First-principles data

DFT (r2SCAN) gives AuPt₂V [P4/mmm, #123] a formation energy relative to the convex hull of 49 meV atom⁻¹, a cohesive energy per atom of 5.28 eV per atom, a DOS at EF of 0.72 per eV per atom, an unrenormalized Sommerfeld coefficient γ0 of 6.80 mJ/(mol K²), a density ρ of 17.22 g/cm^3 and an E_form (SOC) of -0.399 eV per atom. PBEsol+DMFT gives ZnTi₂O [Cmcm, #63] a linear specific heat coefficient γ of 10.772 mJ/(mol K²). DFT (r2SCAN) predicts that GaIrMg₂ [P6₃/mmc, #194] has a formation energy relative to the convex hull of 0.0 meV atom⁻¹, a cohesive energy per atom of 3.85 eV per atom, a DOS at EF of 0.52 per eV per atom, an unrenormalized Sommerfeld coefficient γ0 of 4.84 mJ/(mol K²), a density ρ of 7.42 g/cm^3 and an E_form (SOC) of -0.503 eV per atom. r2SCAN+rVV10 predicts that Hf₂CCl₂ [P3̄m1, #164] has a formation energy relative to the convex hull of 0.0 meV atom⁻¹, a cohesive energy per atom of 6.47 eV per atom, a DOS at EF of 0.22 per eV per atom, an unrenormalized Sommerfeld coefficient γ0 of 2.55 mJ/(mol K²), a density ρ of 8.25 g/cm^3 and an E_form (SOC) of -1.726 eV per atom. DFT (r2SCAN) gives Pt₅Ti [Cmmm, #65] a formation energy relative to the convex hull of 0.0 meV atom⁻¹, a cohesive energy per atom of 6.18 eV per atom, a DOS at EF of 0.79 per eV per atom, an unrenormalized Sommerfeld coefficient γ0 of 11.10 mJ/(mol K²), a density ρ of 18.7 g/cm^3 and an E_form (SOC) of -0.643 eV per atom. r2SCAN+DMFT at 600 K with a fixed double counting gives Ni3Pd5 [Im-3m] (double counting: fixed, bands: r2scan, kelvin: 600) a percentage of magnetic-ion-derived states at the poorer edge of the DMFT gap Eg, reported as 0 if Eg is zero or set by a wide band of 0.00 % and an electronic heat capacity coefficient by DMFT of 94.4 mJ/(mol K²). DFT (r2SCAN) gives ZnNi₄Nb [F4̄3m, #216] a formation energy relative to the convex hull of 74 meV atom⁻¹, a cohesive energy per atom of 4.62 eV per atom, a DOS at EF of 0.72 per eV per atom, an unrenormalized Sommerfeld coefficient γ0 of 10.14 mJ/(mol K²) and a density ρ of 9.01 g/cm^3. r2SCAN, harmonic predicts that Ta₂ZnO₆ [R3, #146] has a r2SCAN first phonon gap ω_top/ω_bottom (no gap = 1) of 1.03, a zero-point vibrational energy (ZPVE) from the r2SCAN meta-GGA of 66.0 meV atom⁻¹ and a vibrational entropy S_vib at 298 K (r2SCAN) of 185.4 J/(mol K). DFT (r2SCAN) predicts that Ga₈Co₄Y [I4/mmm, #139] has a formation energy relative to the convex hull of 43 meV atom⁻¹, a cohesive energy per atom of 3.81 eV per atom, a DOS at EF of 0.46 per eV per atom, an unrenormalized Sommerfeld coefficient γ0 of 14.0 mJ/(mol K²) and a density ρ of 7.94 g/cm^3. DFT (r2SCAN) predicts that Zr3Rh4 [R-3] has a formation energy relative to the convex hull of 0.0 meV atom⁻¹, a cohesive energy per atom of 6.42 eV per atom, a DOS at EF of 0.61 per eV per atom, an unrenormalized Sommerfeld coefficient γ0 of 10.08 mJ/(mol K²) and a density ρ of 9.55 g/cm^3. PBEsol+DMFT gives Co₃Pt [Imm2, #44] a linear specific heat coefficient γ of 70.32 mJ/(mol K²). DFT (r2SCAN) gives Pt₄MnSc₃ [P4/mmm, #123] a formation energy relative to the convex hull of 30 meV atom⁻¹, a cohesive energy per atom of 5.91 eV per atom, a DOS at EF of 0.50 per eV per atom, an unrenormalized Sommerfeld coefficient γ0 of 9.36 mJ/(mol K²), a density ρ of 11.81 g/cm^3 and an E_form (SOC) of -1.126 eV per atom. DFT (r2SCAN) gives Rh2ZnSn4 [R-3m] a formation energy relative to the convex hull of 41 meV atom⁻¹, a cohesive energy per atom of 3.95 eV per atom, a DOS at EF of 0.37 per eV per atom, an unrenormalized Sommerfeld coefficient γ0 of 6.16 mJ/(mol K²), a density ρ of 8.50 g/cm^3 and an E_form (SOC) of -0.320 eV per atom. DFT (r2SCAN) predicts that Be₂NpSi₂ [P4/nmm, #129] has a cohesive energy per atom of 4.60 eV per atom, a DOS at EF of 0.33 per eV per atom, an unrenormalized Sommerfeld coefficient γ0 of 3.90 mJ/(mol K²), a density ρ of 7.20 g/cm^3 and an E_form (SOC) of -0.323 eV per atom. DFT (r2SCAN) predicts that FeHf₃Ge₃ [C2/m, #12] has a formation energy relative to the convex hull of 35 meV atom⁻¹, a cohesive energy per atom of 5.66 eV per atom, a DOS at EF of 0.40 per eV per atom, an unrenormalized Sommerfeld coefficient γ0 of 6.58 mJ/(mol K²), a density ρ of 11.22 g/cm^3 and an E_form (SOC) of -0.601 eV per atom. PBEsol+DMFT gives Al₃CuCo (112̄0) [R3m, #160] (film 5.5 angstroms in thickness) a linear specific heat coefficient γ of 25.555 mJ/(mol K²). DFT (r2SCAN) predicts that Pt₈SrBaB₂ [P6/mmm, #191] has a formation energy relative to the convex hull of 0.0 meV atom⁻¹, a cohesive energy per atom of 5.84 eV per atom, a DOS at EF of 0.42 per eV per atom, an unrenormalized Sommerfeld coefficient γ0 of 12.0 mJ/(mol K²), a density ρ of 14.71 g/cm^3 and an E_form (SOC) of -0.669 eV per atom. PBEsol+DMFT gives PtNiCo₂La₂As₄ [C222, #21] a linear specific heat coefficient γ of 66.72 mJ/(mol K²). DFT (r2SCAN) gives ZnPt₄Gd₂Si₃ [P4̄m2, #115] a formation energy relative to the convex hull of 0.0 meV atom⁻¹, a cohesive energy per atom of 5.72 eV per atom, a DOS at EF of 0.44 per eV per atom, an unrenormalized Sommerfeld coefficient γ0 of 10.3 mJ/(mol K²), a density ρ of 11.78 g/cm^3 and an E_form (SOC) of -1.087 eV per atom. DFT (r2SCAN) predicts that NiCoTi₂ [Amm2, #38] has a formation energy relative to the convex hull of 85 meV atom⁻¹, a cohesive energy per atom of 5.01 eV per atom, a DOS at EF of 0.79 per eV per atom, an unrenormalized Sommerfeld coefficient γ0 of 7.44 mJ/(mol K²) and a density ρ of 6.65 g/cm^3. DFT (r2SCAN) gives Au₇Cu [Fm3̄m, #225] a formation energy relative to the convex hull of 22 meV atom⁻¹, a cohesive energy per atom of 3.48 eV per atom, a DOS at EF of 0.26 per eV per atom, an unrenormalized Sommerfeld coefficient γ0 of 4.96 mJ/(mol K²), a density ρ of 17.72 g/cm^3 and an E_form (SOC) of 0.000 eV per atom. r2SCAN+rVV10 predicts that InH₄F [C2/c, #15] has a formation energy relative to the convex hull of 77 meV atom⁻¹, a cohesive energy per atom of 2.70 eV per atom, a DOS at EF of 0.03 per eV per atom, an unrenormalized Sommerfeld coefficient γ0 of 0.48 mJ/(mol K²) and a density ρ of 2.32 g/cm^3. DFT (r2SCAN) predicts that MgSO₄ [Cmcm, #63] has a coefficient of linear expansion at 300 K averaged over the three principal axes of 11.98 ppm/K, an average Grüneisen parameter at 300 K of 1.114, a Cp (300 K) of 95.40 J/(mol K) and an entropy at 298.15 K of 85.38 J/(mol K). As measured, it has a linear thermal expansion coefficient of 12.5 10⁻⁶/K (300 K, neutron powder diffraction). As measured, MgSO4 (phase not stated) has a heat capacity of 96.2 J/(mol K) (298 K) and a standard entropy of 91.63 J/(mol K) (298 K). DFT (r2SCAN) gives NbCa₆O₈ [Fm3̄m, #225] a S_vib at 50 K of 9 J/(mol K), a S_vib at 100 K of 54 J/(mol K), a S_vib at 200 K of 184 J/(mol K), a S_vib at 298 K of 297 J/(mol K), a S_vib at 600 K of 532 J/(mol K) and a S_vib at 1000 K of 718 J/(mol K).